Calculated properties

r2SCAN gives tetragonal Ni2Sc2Sn in P4/mbm a reflectance at 450 nm of 54 %, a reflectance at 550 nm of 53 %, a reflectance at 633 nm of 57 % and a reflectance at 650 nm of 58 %.
r2SCAN+rVV10 gives orthorhombic Cl5K2LiSr in Cmc21 a dNN(Li–Cl) of 2.32 Å, a dNN(Sr–Cl) of 2.86 Å and a dNN(K–Cl) of 3.05 Å.
HSE06+D3 gives B1 rubidium iodide (remark: without LO-TO splitting) a highest phonon wavenumber at q = 0 (without LO–TO splitting) of 85 cm⁻¹. Experiment gives RbI (Fm-3m) a highest zone-centre phonon of 76 cm⁻¹ (film, far-infrared transmission).
r2SCAN predicts that Ca2MgTeS2 in C2/c has a theoretical density of 3.349 g/cm3, an average distance from each atom to its closest neighbor of 2.781 Å, an a of 7.173 Å, a lattice parameter b of 12.27 Å, a c-axis lattice parameter of 7.139 Å and a lattice angle β of the conventional cell of 110.8 °.
r2SCAN+rVV10 shifted to the HSE06 gap gives triclinic C7H7ClN2S in P-1 an energy at which direct absorption first reaches 1 per micrometre of 4.43 eV, a computed energy difference ΔE (absorption onset minus band gap) of 0.03 eV, an energy at which direct absorption first reaches 10 per micrometre of 4.48 eV, an α_dir(589 nm) of 0.00 per μm and a theoretical maximum power conversion efficiency of a 0.5 μm thick solar cell from direct absorption of 0.0 %.
r2SCAN predicts that Pd2ZnIn2 in Immm has a formation energy of -0.46 eV per atom.
r2SCAN gives triclinic Al13Mo2 in P-1 an average Bader volume of Mo of 26.9 Å^3 and an average Bader volume of Al of 14.2 Å^3.
r2SCAN gives monoclinic Ca2Cu2HfS5 in C2/m an average on-site force constant of Ca of 63 N/m, an average on-site force constant of Cu of 71 N/m, an average on-site force constant of Hf of 148 N/m and an average on-site force constant of S of 123 N/m.